With PBEsol+DMFT, we obtain for tetragonal Zr3Rh2Pt (space group P4/mmm, No. 123) an electronic heat capacity coefficient γ of 12.648 mJ/(mol K²).
Calculations on tetragonal La2MgAu3Al4 (space group P-4m2, No. 115) with r²SCAN yield an energy above hull of 20 meV/atom, a cohesive energy of 4.15 eV/atom, a states at Fermi level of 0.47 per eV per atom, an unenhanced Sommerfeld coefficient of 11.0 mJ/(mol K²), a density of 7.81 g/cm³ and a formation energy with spin-orbit coupling of -0.755 eV/atom.
With r²SCAN, we obtain for orthorhombic BaPtSi2 (space group Cmcm, No. 63) an energy above hull of 87 meV/atom, a cohesive energy of 5.00 eV/atom, a states at Fermi level of 0.50 per eV per atom, an unenhanced Sommerfeld coefficient of 4.72 mJ/(mol K²), a density of 7.41 g/cm³ and a formation energy with spin-orbit coupling of -0.726 eV/atom.
With PET-MAD, harmonic, at constant volume, on a structure that the potential relaxed and DFT didn't, we obtain for Ga2Ge7 (space group R-3m) a harmonic heat capacity at 298 K by a learned potential of 208.8 J/(mol K).
With PBEsol+DMFT, we obtain for orthorhombic LaNi2SiN (space group Cmcm, No. 63) an electronic heat capacity coefficient γ of 4.980 mJ/(mol K²).
With r²SCAN+rVV10, we obtain for orthorhombic Sm3Bi7 (space group Immm, No. 71) (remark: 4f levels left out) an energy above hull of 24 meV/atom, a states at Fermi level of 0.54 per eV per atom, an unenhanced Sommerfeld coefficient of 12.8 mJ/(mol K²), a density of 10.25 g/cm³ and a formation energy with spin-orbit coupling of -0.690 eV/atom.
Calculations on monoclinic Tl3NpTi2Te6 (space group C2/m, No. 12) with r²SCAN+rVV10 yield an energy above hull of 42 meV/atom, a cohesive energy of 3.82 eV/atom, a states at Fermi level of 0.03 per eV per atom, an unenhanced Sommerfeld coefficient of 0.7 mJ/(mol K²), a density of 7.56 g/cm³ and a formation energy with spin-orbit coupling of -0.688 eV/atom.
With r²SCAN, quasi-harmonic to first order, at constant pressure, with the electrons' part, if any, we obtain for TaBO4 (space group I41/amd) a heat capacity at constant pressure at 300 K by r2SCAN of 89.4 J/(mol K).
In the lab, KTaO3 (Pm-3m) shows a linear thermal expansion coefficient of 6.8 10⁻⁶/K (single crystal) and a heat capacity of 100 J/(mol K) (powder, 303.15 K, differential scanning calorimetry). In the lab, KTaO3 (cubic perovskite, Pm-3m) shows a Grüneisen parameter of 1.4 (298 K). Calculations on rhombohedral KTaO3 (space group R-3, No. 148) with PET-OMAD-S (machine-learned potential) yield a lowest optical phonon at the zone centre (negative if imaginary) of 87.82 cm⁻¹, a mean linear thermal expansion coefficient at 300 K of 13.43 10⁻⁶/K, a mean Grüneisen parameter at 300 K of 1.205, a heat capacity at constant pressure at 300 K of 99.65 J/(mol K) and an entropy at 298.15 K of 118.20 J/(mol K).
Calculations on hexagonal YPd4Ga6 (space group P-6m2, No. 187) with r²SCAN yield an energy above hull of 58 meV/atom, a cohesive energy of 4.05 eV/atom, a states at Fermi level of 0.35 per eV per atom, an unenhanced Sommerfeld coefficient of 9.0 mJ/(mol K²) and a density of 8.40 g/cm³.
With PBEsol+DMFT, we obtain for cubic VTaFe4 (space group F-43m, No. 216) an electronic heat capacity coefficient γ of 55.056 mJ/(mol K²).
With r²SCAN, we obtain for CaTa2O6 (space group Pnma) an isochoric heat capacity (50 K) of 23.4 J/(mol K), an isochoric heat capacity (100 K) of 68.4 J/(mol K), an isochoric heat capacity (200 K) of 135.0 J/(mol K), an isochoric heat capacity (298 K) of 170.1 J/(mol K), an isochoric heat capacity (600 K) of 207.0 J/(mol K) and an isochoric heat capacity (1000 K) of 217.8 J/(mol K).
With r²SCAN, harmonic, we obtain for tetragonal La4CuSb4 (space group I-42m, No. 121) a ratio of the lowest phonon gap's upper edge to its lower (1 if there is no gap) by r2SCAN of 1.09, a zero-point energy by r2SCAN of 19.9 meV per atom and a vibrational entropy at 298 K by r2SCAN of 387.0 J/(mol K).
With r²SCAN, we obtain for tetragonal Sc5Al2Sb (space group I4/mcm, No. 140) an energy above hull of 35 meV/atom, a cohesive energy of 4.30 eV/atom, a states at Fermi level of 0.72 per eV per atom, an unenhanced Sommerfeld coefficient of 13.52 mJ/(mol K²), a density of 3.81 g/cm³ and a formation energy with spin-orbit coupling of -0.563 eV/atom.
With PBEsol+DMFT, we obtain for hexagonal ReCoGe (space group P-62m, No. 189) (on the lattice of MnCoGe) an electronic heat capacity coefficient γ of 11.118 mJ/(mol K²).
Calculations on monoclinic Ca2Zn2Al (space group C2/m, No. 12) with r²SCAN yield an energy above hull of 24 meV/atom, a cohesive energy of 2.44 eV/atom, a states at Fermi level of 0.55 per eV per atom, an unenhanced Sommerfeld coefficient of 6.50 mJ/(mol K²) and a density of 3.38 g/cm³.
With r²SCAN, we obtain for zircon-type LuVO4 an isochoric heat capacity (50 K) of 19.2 J/(mol K), an isochoric heat capacity (100 K) of 51.6 J/(mol K), an isochoric heat capacity (200 K) of 90.6 J/(mol K), an isochoric heat capacity (298 K) of 111.0 J/(mol K), an isochoric heat capacity (600 K) of 135.6 J/(mol K) and an isochoric heat capacity (1000 K) of 144.0 J/(mol K).
With r²SCAN, we obtain for rhombohedral Mg2MnAl3S8 (space group R-3m, No. 166) a vibrational entropy (50 K) of 18 J/(mol K), a vibrational entropy (100 K) of 80 J/(mol K), a vibrational entropy (200 K) of 223 J/(mol K), a vibrational entropy (298 K) of 337 J/(mol K), a vibrational entropy (600 K) of 564 J/(mol K) and a vibrational entropy (1000 K) of 739 J/(mol K).
Calculations on orthorhombic IrRu (space group Pmmn, No. 59) with PBEsol+DMFT yield an electronic heat capacity coefficient γ of 4.426 mJ/(mol K²).
Calculations on WC-type RuB with PBEsol yield an entropy at 298.15 K of 31.18 J/(mol K).
With r²SCAN, we obtain for Sc8Co2Ru (space group C2/m) an energy above hull of 116 meV/atom, a cohesive energy of 4.49 eV/atom, a states at Fermi level of 0.88 per eV per atom, an unenhanced Sommerfeld coefficient of 22.7 mJ/(mol K²) and a density of 4.36 g/cm³.
Calculations on ScCoAl2 (space group Pnma) with r²SCAN yield an energy above hull of 15 meV/atom, a cohesive energy of 4.51 eV/atom, a states at Fermi level of 0.32 per eV per atom, an unenhanced Sommerfeld coefficient of 3.00 mJ/(mol K²) and a density of 4.20 g/cm³.
With r²SCAN, we obtain for monoclinic La6N2Se3S (space group C2/m, No. 12) an energy above hull of 34 meV/atom, a cohesive energy of 5.66 eV/atom, a states at Fermi level of 0.41 per eV per atom, an unenhanced Sommerfeld coefficient of 11.6 mJ/(mol K²) and a density of 6.41 g/cm³.
Calculations on Sr3La(CN2)2F5 (space group Cm) with r²SCAN yield an isochoric heat capacity (50 K) of 61 J/(mol K), an isochoric heat capacity (100 K) of 159 J/(mol K), an isochoric heat capacity (200 K) of 258 J/(mol K), an isochoric heat capacity (298 K) of 296 J/(mol K), an isochoric heat capacity (600 K) of 338 J/(mol K) and an isochoric heat capacity (1000 K) of 357 J/(mol K).